formula & space group & experiment & theory & volume [Å³/atom] \\
\hline
Rb$_{3}$Mo$_{10}$O$_{30}$ & C2/m & - & r2SCAN+U & 14.8 \\
In$_{2}$Ga$_{3}$AlNP$_{5}$ & Cm & - & GFN1-xTB (tight binding) & 21.6 \\
Sr$_{2}$MgZn$_{2}$Sn$_{2}$(PO$_{4}$)$_{4}$ & P1 & - & r2SCAN & 14.5 \\
NiPd$_{14}$Zn & Amm2 & - & r2SCAN & 14.7 \\
La$_{3}$Ag$_{2}$NiGa$_{2}$Sn & Amm2 & - & HSE06 & 23.3 \\
MoNi4 & I4/m & volume = 11.66 Å³/atom (diffraction) & HISS & 11.1 \\
Mg$_{2}$Ni$_{10}$As$_{3}$P & C2 & - & PBEsol & 12.8 \\
HfNbMo$_{2}$C$_{4}$ & Pmm2 & - & PBEsol & 10.8 \\